Simulation summary

Task: estimate the r2SCAN+rVV10 result for Sr2AlSbTe5 (space group Cmc21, No. 36).
Answer: mean Sr Bader volume 20.8 Å³, mean Al Bader volume 8.6 Å³, mean Sb Bader volume 25.0 Å³ and mean Te Bader volume 44.4 Å³

Q: What does r2SCANh, of the electrons alone, at long wavelengths give for GaAl2N3 (space group Cm, No. 8)?
A: The linear birefringence is 0.037 and the index of refraction (n) is 2.103.
Experiment gives GaAl2N3 (alloy, P63mc) a refractive index of 2.174 (film, in the basal plane, prism coupling at 632.8 nm).

Q: What does r2SCAN+rVV10 give for Rb2Se3 (space group Cmc21, No. 36)?
A: The first moment of the normalized rubidium partial phonon density of states is 75 cm^-1 and the first moment of the normalized selenium partial phonon density of states is 118 cm^-1.

Task: estimate the r2SCAN+U result for cubic strontium manganite.
Answer: hull distance 40 meV per atom and D_calc 5.78 g/cm³